Calculated properties

GaPt2Ba [P6_3/mmc]; r²SCAN; absorptive part of the interband relative permittivity at 3 eV 7.8; absorptive part of the interband relative permittivity at 5 eV 5.2
C5H10BrN3O [P-1]; r²SCAN+rVV10; calculated lowest direct bandgap 2.77 eV
RhCrTi2 [P4/mmm]; r²SCAN; local magnetic moment on Ti -0.40 μB; local magnetic moment on Cr 1.71 μB; local magnetic moment on Rh 0.09 μB
HgCd5S6 [P3m1]; GGA-PBEsol; mean atomic volume 24.8 Å³ per atom
scheelite-type HfSiO4 [I41/a]; r²SCAN; total magnetic moment per atom 0.00 μB/atom
Mo3Ni2O8 [P6_3mc]; revPBE; calculated E_gap 0.45 eV; vs experimental value: band gap = 1.7 eV (polar hexagonal A2Mo3O8 (kamiokite type), single crystal, optical transmittance)
VBa2N3 [Cmce], missing vanadium atom; r²SCAN with HSE06 band edges (remark: further charges may be stable); (3+/1+) defect level above the top of the valence band 0.62 eV; (3+/1+) defect level below the bottom of the conduction band 1.78 eV
pyrochlore Ru2Gd2O7; r²SCAN shifted to the HSE06 gap; static index of refraction (electronic only) 2.62; clamped-ion dielectric permittivity ε(∞) 6.84; RI at 589 nm 3.03; direct optical absorption onset E_onset at 1 μm⁻¹ 1.84 eV; calculated onset–gap separation (E_onset − E_gap) 0.28 eV; direct optical absorption onset E_onset at 10 μm⁻¹ 2.03 eV
PuSrGe [P4/nmm]; r²SCAN; strontium electric field gradient (V_zz) 2.36 ×10²¹ V/m²; EFG asymmetry parameter η at the Sr site 0.00; Sr NQCC (absolute value) 17.4 MHz; highest nuclear quadrupole resonance frequency of strontium 2.90 MHz; germanium electric field gradient (V_zz) 0.32 ×10²¹ V/m²; EFG asymmetry parameter η at the Ge site 0.00
ZrKFr2OF5 [I4mm]; r²SCAN shifted to the HSE06 gap; static index of refraction (electronic only) 1.60; clamped-ion dielectric permittivity ε(∞) 2.55; RI at 589 nm 1.61; long-wavelength Δn 0.072; Δn at 589 nm 0.078; Abbe no. 63
Ga4B2As3Sb3 [P3m1]; r²SCAN+SOC; formation enthalpy 0.10 eV atom⁻¹
BiInSc4N2 [P-6m2]; r²SCAN; compression modulus 108 GPa
CoMoTi4 [Cmmm]; r²SCAN; total magnetic moment per atom 0.53 μB/atom
AuTe2I [Pmma], n-type carriers; HSE06+SOC; S (600 K, doping 1e+18 cm⁻³) 14 μV K⁻¹; S (600 K, doping 1e+19 cm⁻³) 11 μV K⁻¹; S (600 K, doping 1e+20 cm⁻³) -11 μV K⁻¹; S (600 K, doping 1e+21 cm⁻³) -64 μV K⁻¹
CdAg2SiTe4 [I-42m], (100) slab, 12.5 Å thick film; MS-PBEl; CBM depth below vacuum 4.30 eV
AuTiSi2 [P4/mmm]; r²SCAN; N(E) within ~0.2 eV of E_F 0.498 states/eV per atom; avg. Fermi velocity v_F 4.479 10⁵ m/s; intraband plasma frequency ω_p (isotropic average) 5.270 eV; ω_p (basal plane) 4.992 eV; unscreened plasma frequency along c 5.788 eV; orientation-averaged ρλ product 11.26 10⁻¹⁶ Ω m²
La3Co2Sn3 [C2/m]; r²SCAN; density of states at the Fermi level with spin-orbit coupling 0.50 per eV per atom
CaAg2InS4 [I-42m]; HSEsol; mean atomic volume 21.4 Å³ per atom
UPb2K3S6 [C2/m]; r²SCAN+rVV10 shifted to the HSE06 gap; calculated onset–gap separation (E_onset − E_gap) 0.40 eV; direct optical absorption onset E_onset at 10 μm⁻¹ 3.13 eV; direct-transition absorption coefficient α(589 nm) 0.00 per μm; ideal solar cell efficiency for a 0.5 μm thick absorber with direct absorption only 9.0 %
TlP [F-43m], temperature: 300; GGA-PBEsol; proportion of heat-carrying phonon scattering caused by 4-phonon interactions at 300 K (Peierls-Boltzmann equation, DFT-PBEsol) 40.0 %; mean free path at which the normalised cumulative κ_ph reaches 0.5 at 300 K in PBEsol BTE calculations 666.4 nm
Sr2Cr2O5 [Pmmm], spins alternating (001) planes; optB86b-vdW (remark: doubtful: it includes the strain energy of another functional's geometry); energy relative to the FM-initialized state -77.18 meV per Cr atom
Ba5Nb2O10 [Cmc21], holes; r²SCAN+SOC (remark: The holes are so heavy that they may hop rather than move in bands, which the calculation assumes); S (600 K, doping 1e+18 cm⁻³) 829 μV K⁻¹; S (600 K, doping 1e+19 cm⁻³) 631 μV K⁻¹; S (600 K, doping 1e+20 cm⁻³) 433 μV K⁻¹; S (600 K, doping 1e+21 cm⁻³) 237 μV K⁻¹
Mn3C [Pnma]; BEEF-vdW; calculated E_gap 0.00 eV
Sc2PSe [R-3m]; r²SCAN; elastic modulus c11 178 GPa; elastic modulus c12 47.0 GPa; elastic modulus c13 58.3 GPa; elastic modulus c33 162 GPa; elastic modulus c44 75.5 GPa; elastic modulus c14 17.9 GPa
CaAsO2Cl [P21/m]; r²SCAN; CBM effective mass 0.89 m_e
InZr4C2Sb [P-6m2]; r²SCAN; per-atom electron population of the occupied C(2p) states 3.3; band center ε_2p − E_F of occupied C states -3.32 eV; per-atom electron population of the occupied Sb(5s) states 1.6; band center ε_5s − E_F of occupied Sb states -9.97 eV; per-atom electron population of the occupied Sb(5p) states 3.5; band center ε_5p − E_F of occupied Sb states -3.54 eV
Cu5V2O10 [P21/c]; r²SCAN; shear modulus G 35.9 GPa; Young modulus 89.6 GPa; Poisson ratio (ν) 0.25; D_calc 4.83 g cm⁻³; K 53.4 GPa; elastic anisotropy (universal index) 1.2; vs experimental value: density = 5 g/cm³ (stoiberite)
zinc blende ZnTe, under +6.75% shear between [001] and [110]; mBEEF; calculated E_gap 1.40 eV; vs experimental value: unstrained ZnTe (zinc blende, F-43m): band gap = 2.25 eV
Sc2MnSn2 [C2/m]; r²SCAN; per-atom electron population of the occupied Sc(3d) states 1.9; band center ε_3d − E_F of occupied Sc states -1.75 eV; per-atom electron population of the occupied Mn(3d) states 5.6; band center ε_3d − E_F of occupied Mn states -3.28 eV; per-atom electron population of the occupied Sn(5s) states 1.4; band center ε_5s − E_F of occupied Sn states -8.10 eV
Ni4W [I4/m], at 600 kelvin; r²SCAN (remark: metallic, and in good metals electrons carry most of the heat; by r2SCAN, their part is 28 W/(m K) at 300 K; the lattice part leaves out scattering by electrons, so may be too high); a-axis phonon thermal conductivity κ_ph 5.2 W/(m K); b-axis lattice thermal conductivity 5.2 W/(m K); lattice part of the thermal conductivity along c 5.7 W/(m K)
a-Zr66.7Ni33.3 (at.%); r²SCAN (remark: a learned potential made the glass); harmonic phonon specific heat at 500 K 0.305 kJ/(kg K); harmonic phonon specific heat at 600 K 0.307 kJ/(kg K)
P [Pm]; r²SCAN+rVV10; calculated lowest direct bandgap 1.68 eV; vs experimental value: P (black phosphorus, Cmce): band gap = 0.3 eV (direct)